At the r2SCAN meta-GGA level, In3SnO6 [R-3] shows a formation energy relative to the convex hull of 107 meV/atom, an atomization energy per atom of 4.45 eV/atom, a D(EF) of 0.09 per eV per atom, a Sommerfeld parameter γ from the bare DOS at EF of 2.0 mJ/(mol K²), a density of 6.88 g/cm^3 and a ΔEf with SOC of -1.697 eV/atom.
At the r2SCAN meta-GGA level, Y3Mg2C [Cmmm] shows a formation energy relative to the convex hull of 45 meV/atom, an atomization energy per atom of 4.12 eV/atom, a D(EF) of 0.63 per eV per atom, a Sommerfeld parameter γ from the bare DOS at EF of 8.88 mJ/(mol K²) and a density of 3.64 g/cm^3.
According to r2SCAN meta-GGA, InCu3 [I4/mmm, #139] has a formation energy relative to the convex hull of 44 meV/atom, an atomization energy per atom of 3.51 eV/atom, a D(EF) of 0.26 per eV per atom, a Sommerfeld parameter γ from the bare DOS at EF of 2.48 mJ/(mol K²) and a density of 9.18 g/cm^3.
At the r2SCAN meta-GGA level, TbAsS [Pnma, #62] shows a formation energy relative to the convex hull of 0.0 meV/atom, a D(EF) of 0.005 per eV per atom, a Sommerfeld parameter γ from the bare DOS at EF of 0.036 mJ/(mol K²) and a density of 7.03 g/cm^3.
According to r2SCAN meta-GGA, Al5Ru4Co [P4/mmm, #123] has a formation energy relative to the convex hull of 14 meV/atom, an atomization energy per atom of 5.46 eV/atom, a D(EF) of 0.69 per eV per atom, a Sommerfeld parameter γ from the bare DOS at EF of 16.3 mJ/(mol K²) and a density of 7.68 g/cm^3.
According to r2SCAN meta-GGA, Ti2FeB2 [Cmmm] has a formation energy relative to the convex hull of 34 meV/atom, an atomization energy per atom of 6.01 eV/atom, a D(EF) of 0.43 per eV per atom, a Sommerfeld parameter γ from the bare DOS at EF of 5.05 mJ/(mol K²) and a density of 5.51 g/cm^3.
According to r2SCAN meta-GGA, Ni4LuP2 [P42/mnm, #136] has a formation energy relative to the convex hull of 0.0 meV/atom, an atomization energy per atom of 5.11 eV/atom, a D(EF) of 0.66 per eV per atom, a Sommerfeld parameter γ from the bare DOS at EF of 10.85 mJ/(mol K²) and a density of 9.04 g/cm^3. When it is measured, the Sommerfeld coefficient is 15.61 mJ/(mol K²) (below 10 K, from the heat capacity, on a polycrystal).
At the r2SCAN+U level, CuMn2O6 [P-31m] shows a formation energy relative to the convex hull of 123 meV/atom, a D(EF) of 0.57 per eV per atom, a Sommerfeld parameter γ from the bare DOS at EF of 12.06 mJ/(mol K²) and a density of 5.31 g/cm^3.
According to r2SCAN meta-GGA, Zn4Rh5Mn [P4/mmm, #123] has a formation energy relative to the convex hull of 6 meV/atom, an atomization energy per atom of 4.07 eV/atom, a D(EF) of 0.54 per eV per atom, a Sommerfeld parameter γ from the bare DOS at EF of 12.8 mJ/(mol K²) and a density of 10.3 g/cm^3.
According to r2SCAN meta-GGA, Ru5ZrSc2Si2 [P4/mbm, #127] has a formation energy relative to the convex hull of 23 meV/atom, an atomization energy per atom of 6.20 eV/atom, a D(EF) of 0.65 per eV per atom, a Sommerfeld parameter γ from the bare DOS at EF of 15.3 mJ/(mol K²) and a density of 7.89 g/cm^3.
At the r2SCAN meta-GGA level, ordered YIn0.2Al0.8 [P4/mmm, #123] shows a formation energy relative to the convex hull of 54 meV/atom, an atomization energy per atom of 4.20 eV/atom, a D(EF) of 0.35 per eV per atom, a Sommerfeld parameter γ from the bare DOS at EF of 1.64 mJ/(mol K²) and a density of 4.61 g/cm^3.
At the r2SCAN meta-GGA level, Cu2La3Si4 [C2/m, #12] shows a formation energy relative to the convex hull of 0.0 meV/atom, an atomization energy per atom of 5.02 eV/atom, a D(EF) of 0.48 per eV per atom, a Sommerfeld parameter γ from the bare DOS at EF of 10.17 mJ/(mol K²) and a density of 5.63 g/cm^3.
At the r2SCAN+rVV10 level, GeNb4Te4 [Pbam, #55] shows a formation energy relative to the convex hull of 0.0 meV/atom, an atomization energy per atom of 5.16 eV/atom, a D(EF) of 0.15 per eV per atom, a Sommerfeld parameter γ from the bare DOS at EF of 3.24 mJ/(mol K²), a density of 6.62 g/cm^3 and a ΔEf with SOC of -0.583 eV/atom.
According to r2SCAN meta-GGA, MgScY [P4/nmm, #129] has a formation energy relative to the convex hull of 71 meV/atom, an atomization energy per atom of 3.29 eV/atom, a D(EF) of 0.67 per eV per atom, a Sommerfeld parameter γ from the bare DOS at EF of 4.71 mJ/(mol K²) and a density of 3.22 g/cm^3.
At the r2SCAN meta-GGA level, ZnNa2F5 [Immm, #71] shows a formation energy relative to the convex hull of 19 meV/atom, an atomization energy per atom of 3.47 eV/atom, a D(EF) of 0.24 per eV per atom, a Sommerfeld parameter γ from the bare DOS at EF of 4.56 mJ/(mol K²) and a density of 3.30 g/cm^3.
According to r2SCAN meta-GGA, Al2In5Zr4 [P2/m, #10] has a formation energy relative to the convex hull of 45 meV/atom, an atomization energy per atom of 4.23 eV/atom, a D(EF) of 0.52 per eV per atom, a Sommerfeld parameter γ from the bare DOS at EF of 13.4 mJ/(mol K²) and a density of 7.08 g/cm^3.
At the r2SCAN meta-GGA level, In6La11Ge4 [I4/mmm, #139] shows a formation energy relative to the convex hull of 9 meV/atom, an atomization energy per atom of 4.28 eV/atom, a D(EF) of 0.63 per eV per atom, a Sommerfeld parameter γ from the bare DOS at EF of 31.1 mJ/(mol K²) and a density of 6.54 g/cm^3.
According to r2SCAN meta-GGA, FeRuSi2 [P4/mmm] has a formation energy relative to the convex hull of 60 meV/atom, an atomization energy per atom of 5.49 eV/atom, a D(EF) of 0.18 per eV per atom, a Sommerfeld parameter γ from the bare DOS at EF of 1.72 mJ/(mol K²) and a density of 7.79 g/cm^3.
According to r2SCAN meta-GGA, Fe4ZrSb [F-43m, #216] has a formation energy relative to the convex hull of 130 meV/atom, an atomization energy per atom of 4.62 eV/atom, a D(EF) of 0.21 per eV per atom, a Sommerfeld parameter γ from the bare DOS at EF of 2.94 mJ/(mol K²), a density of 8.18 g/cm^3 and a ΔEf with SOC of -0.140 eV/atom.
At the r2SCAN meta-GGA level, ZnAuTa4C2 [P-6m2, #187] shows a formation energy relative to the convex hull of 114 meV/atom, an atomization energy per atom of 6.96 eV/atom, a D(EF) of 0.47 per eV per atom, a Sommerfeld parameter γ from the bare DOS at EF of 8.80 mJ/(mol K²), a density of 14.49 g/cm^3 and a ΔEf with SOC of -0.480 eV/atom.
At the r2SCAN meta-GGA level, V6PdGa [Pm-3] shows a formation energy relative to the convex hull of 21 meV/atom, an atomization energy per atom of 4.57 eV/atom, a D(EF) of 1.02 per eV per atom, a Sommerfeld parameter γ from the bare DOS at EF of 19.28 mJ/(mol K²) and a density of 7.26 g/cm^3.
According to r2SCAN meta-GGA, Pt6MgLa2B [R-3m, #166] has a formation energy relative to the convex hull of 76 meV/atom, an atomization energy per atom of 5.93 eV/atom, a D(EF) of 0.29 per eV per atom, a Sommerfeld parameter γ from the bare DOS at EF of 6.8 mJ/(mol K²), a density of 13.04 g/cm^3 and a ΔEf with SOC of -0.911 eV/atom.
According to r2SCAN meta-GGA, CuNa2Cs3F9 [P-3m1, #164] has a formation energy relative to the convex hull of 28 meV/atom, an atomization energy per atom of 3.56 eV/atom, a D(EF) of 0.66 per eV per atom, a Sommerfeld parameter γ from the bare DOS at EF of 23.4 mJ/(mol K²) and a density of 4.50 g/cm^3.
At the r2SCAN meta-GGA level, Al9Co2Eu [P6/mmm, #191] shows a formation energy relative to the convex hull of 0.0 meV/atom, an atomization energy per atom of 4.07 eV/atom, a D(EF) of 0.16 per eV per atom, a Sommerfeld parameter γ from the bare DOS at EF of 4.6 mJ/(mol K²) and a density of 4.14 g/cm^3.